DFT results

trigonal ScAl$_{2}$N$_{3}$ (P3m1), +3% uniaxial strain along [0001], other dimensions held / DFT (PBEsol) / elastic strain energy 11.53 meV per atom / σ (uniaxial, tension positive) 10.56 GPa
monoclinic PdRhPI$_{3}$ (C2/m) / the learned potential PET-MAD, at its own relaxed structure and not DFT's / equilibrium volume predicted by a machine-learned interatomic potential 28.31 Å³/atom / E$_{f}$ (MLIP energies, MLIP-relaxed geometries) -0.360 eV/atom / energy relative to competing phases from a machine-learning potential at its own optimized geometries 82 meV per atom
cubic Mo$_{3}$Ni (Pm-3m) / vdW-DF2 / mean density of states in a window of roughly ±0.2 eV centred on E$_{F}$ 0.926 states/eV per atom / Fermi velocity averaged over the Fermi surface 4.947 10⁵ m/s
scheelite-type sodium pertechnetate (I4$_{1}$/a) / r2SCAN meta-GGA / net magnetization 0.00 μB/atom
Hg2CrO5 (P-1), neutral O vacancy, O-rich / r2SCAN meta-GGA / formation enthalpy 1.00 eV
cubic SrRh$_{2}$ (Fd-3m) / DFT (PBE) / mean atomic volume 19.4 Å³/atom
LaLuOSe2 (P21/m) / r²SCAN+rVV10 / density ρ 6.83 g/cm3 / energy relative to the most stable decomposition products 25 meV per atom / cohesive energy per atom 6.27 eV/atom
TiV2S3 (P63/mmc) / DFT (PBE) / mean atomic volume 13.9 Å³/atom
cubic lithium antimonide, -2.25% uniaxial strain along [111] / SCAN / theoretical direct gap E$_{g}$,dir 2.777 eV; vs experiment: Li3Sb (Fm-3m): smallest direct gap = 3.1 eV (film, optical)
Nb2CN (R-3m) / r2SCAN meta-GGA / density ρ 7.94 g/cm3 / energy relative to the most stable decomposition products 58 meV per atom / N(E$_{F}$) 0.29 per eV per atom
orthorhombic CeFeCoB$_{6}$ (Imm2) / r2SCAN meta-GGA / largest atomic magnetic moment 1.76 μ_B / magnetization 0.35 T / abs(P(E$_{F}$)) 14 % / energy by which FM order is favored over the best competing order 67 meV per magnetic atom
orthorhombic PdF$_{2}$ (palladium(II) fluoride) (Pbca) / r2SCAN meta-GGA / theoretical minimum direct band gap 1.69 eV
chalcostibite copper antimony disulfide / r²SCAN+D4 / density ρ 5.04 g/cm3; vs experiment: density = 4.98 g/cm³ (orthorhombic)
triclinic BaBeAlI$_{7}$ (P1) / r²SCAN+rVV10 / pressure derivative of the average refractive index (dn/dP) 85.70 10⁻³ per GPa / maximum M$_{2}$ (longitudinal acoustic mode) 215.2 10⁻¹⁵ s³/kg / highest value of the Brillouin figure n⁷p²/(ρv) 1162.4 10⁻⁹ m² s/kg
wurtzite aluminum antimonide(11-20) surface, 10.9 Å film / HSE06@PBE / theoretical direct gap E$_{g}$,dir 1.881 eV; vs experiment: bulk AlSb (F-43m): smallest direct gap = 2.22 eV
KAsF6 (R-3) / a learned potential, harmonic, on a structure that the potential relaxed and DFT didn't / lowest Γ-point optical phonon frequency from a machine-learned potential (negative if imaginary) 2 cm^-1 / highest zone-centre mode wavenumber from an ML force field neglecting LO/TO splitting 763 cm^-1 / lowest cell-doubling zone-boundary phonon frequency (MLIP, imaginary modes shown as negative) -5 cm^-1 / highest phonon wavenumber calculated with a machine-learning force field 781 cm^-1
CaIn2 (P63/mmc) / r2SCAN meta-GGA (remark: doubtful) / intrinsic resistivity at 300 K 31.4 μΩ cm
Cs2NaAl3F12 (R-3m) / r²SCAN, of the electrons alone, at long wavelengths / refractive index anisotropy (Δn) 0.005 / n 1.428
orthorhombic K$_{2}$Cu$_{2}$HfS$_{4}$ (C222) / HSE06 hybrid DFT / theoretical minimum direct band gap 3.54 eV
rhombohedral Ra$_{4}$AuHg$_{2}$Tl (R-3m) / PBEsol with the coupling to phonons / linear specific heat coefficient 18.49 mJ/(mol K²)
2H-SnS2 (P-3m1), +1% biaxial strain in the (0001) plane / PBE+D3(BJ) (remark: doubtful) / harmonic mean of the directional hole effective masses 0.469 m₀
tetragonal Ba$_{2}$HfSe$_{4}$ (I4/mmm) / r²SCAN, of the electrons alone, at long wavelengths / refractive index anisotropy (Δn) 0.179 / n 2.679
tetragonal W$_{6}$PdAl$_{3}$ (P4/mmm) / DFT (PBE) / density ρ 13.70 g/cm3 / energy relative to the most stable decomposition products 184 meV per atom / cohesive energy per atom 6.49 eV/atom / N(E$_{F}$) 0.66 per eV per atom
diamond (carbon), (111) surface plane, 4.1 Å film, hydrogen-capped / DFT (PBE) / surface formation energy with respect to the bulk and H$_{2}$ molecules -0.962 J/m²